First-principles data

Within r²SCAN, Fe5Li (P4/mmm) (remark: without LO-TO splitting) is found to have a highest Γ-point phonon frequency of 377 cm-1.
Within r²SCAN, wurtzite aluminum arsenide (remark: without LO-TO splitting) is found to have a highest Γ-point phonon frequency of 366 cm-1. Experiment gives AlAs (zinc blende, F-43m) a highest zone-centre phonon of 363 cm⁻¹ (Raman).
Within r²SCAN+rVV10, NbF$_5$ (niobium pentafluoride) (#26) (remark: without LO-TO splitting) is found to have a highest Γ-point phonon frequency of 761 cm-1.
SrSnSe3 (Pnma) was studied in r²SCAN+rVV10 (remark: without LO-TO splitting), where its highest Γ-point phonon frequency equals 227 cm-1.